r²SCAN+rVV10 shifted to the HSE06 gap predicts that Sn5(BF4)F9 [P21/c] has a refractive index at long wavelengths of 1.74, an electronic permittivity of 3.04, a refractive index at 589 nm of 1.79, a birefringence at long wavelengths of 0.012, a birefringence at 589 nm of 0.016 and a Abbe number of 26. hybrid DFT (HSE06) gives cubic TiMnRhSi [F$\bar{4}$3m] a calculated smallest direct gap of 1.784 eV, a hole mass (harmonic mean over directions) of 0.401 m_e, a shear modulus (Hill average) of 151.1 GPa, a Young's modulus (Hill average) of 375.3 GPa, an elastic constant C11 of 447.8 GPa and an elastic constant C12 of 140.2 GPa. r²SCAN+rVV10 gives amorphous titanium niobium scandium zirconium oxide (Nb/(Ti+Nb+Sc+Zr) = 0.23, Sc/(Ti+Nb+Sc+Zr) = 0.1, Zr/(Ti+Nb+Sc+Zr) = 0.05) (remark: a learned potential made the glass) a mean Born charge (Nb) of 6.57 e, a mean Born charge (O) of -2.63 e, a mean Born charge (Sc) of 4.23 e, a mean Born charge (Ti) of 5.17 e and a mean Born charge (Zr) of 5.72 e. DFT (r2SCAN) predicts that L10 MnIr [P4/mmm] has a thermal pressure at 300 K (a) of 6.0 MPa/K, a thermal pressure at 300 K (b) of 6.0 MPa/K and a thermal pressure at 300 K (c) of 5.8 MPa/K. DFT (r2SCAN) gives tetragonal La$_{2}$Zn$_{2}$SbAsO$_{2}$ [P4mm] (600 K) a lattice thermal conductivity of 2.2 W/(m K), an isotopically pure lattice thermal conductivity of 2.2 W/(m K), a lattice thermal conductivity in 100 nm grains of 1.7 W/(m K), a lattice thermal diffusivity of 1.1 mm²/s, an isochoric heat capacity of 2.00 MJ/(m³ K) and a heat capacity weighted anharmonic linewidth percent of frequency of 5.5. DFT (r2SCAN) predicts that Sr2Pd5Cu5 [Pmmm] has an absorption of a small sphere in water (400 to 700 nm) of 20 μm²/μm³ and an absorption of a small sphere in water (700 to 1350 nm) of 6.8 μm²/μm³. DFT-PBEsol gives tetragonal BaPdTe [I4$_{1}$md] a volume of 28.3 Å³/atom. DFT (r2SCAN) gives Sc6SeS4 [C2/m] a highest vibration at Γ, without the longitudinal shift of 353 cm⁻¹. DFT (r2SCAN) gives hexagonal Mo$_{2}$Ga$_{2}$C [P6$_{3}$/mmc] (300 K) a median free path (heat carriers) of 24 nm, a median speed (heat carriers) of 2.6 km/s and a median lifetime (heat carriers) of 11 ps. vdW-DF2 predicts that tetragonal La$_{2}$RhZnC [P4/mmm] (remark: without LO-TO splitting) has a top optical phonon of 609 cm-1. DFT (r2SCAN) predicts that a (0001)-oriented surface of rhombohedral Ni$_{3}$Al$_{5}$S [R$\bar{3}$m] (treated as non-magnetic) has a surface energy of 0.04 J/m2. DFT (r2SCAN) gives hexagonal Mg$_{14}$TiZn [P$\bar{6}$m2] a mean Bader charge (Mg) of 0.53 e, a mean Bader charge (Ti) of -4.71 e and a mean Bader charge (Zn) of -2.38 e. DFT (r2SCAN) gives orthorhombic Hf$_{3}$Rh$_{5}$ [Pbam] an electrons per atom (filled shells, Hf 5d) of 2.8, a band centre from the Fermi level (filled shells, Hf 5d) of -3.13 eV, an electrons per atom (filled shells, Rh 4d) of 8.3 and a band centre from the Fermi level (filled shells, Rh 4d) of -2.79 eV. DFT (r2SCAN) gives 10H-carborundum [P3m1] (remark: without LO-TO splitting) a top optical phonon of 965 cm-1. As measured, SiC (3-layer polytype, F-43m) has a highest zone-centre phonon of 795 cm⁻¹ (Raman). r²SCAN+rVV10 with HSE06 band edges gives the SrFI/MoSi$_{2}$N$_{4}$ vdW heterojunction an electron barrier from the lower sheet into the upper of 1.79 eV. DFT (r2SCAN) gives clinoenstatite (magnesium metasilicate) [P2$_{1}$/c] a thermal expansion at 300 K (a) of 4.6 ppm/K, a thermal expansion at 300 K (b) of 11.1 ppm/K and a thermal expansion at 300 K (c) of 8.2 ppm/K. When MgSiO3 (P21/c) is measured, the linear thermal expansion coefficient is 13.5 10⁻⁶/K (clinoenstatite, mean up to 1000 C, approximate) and the linear thermal expansion coefficient is 8.9 10⁻⁶/K (clinoenstatite, 293 to 873 K).